The electron affinity of xenon is not positive, as its atom forms no stable anion.

The electron affinity of tungsten is 79 kJ/mol.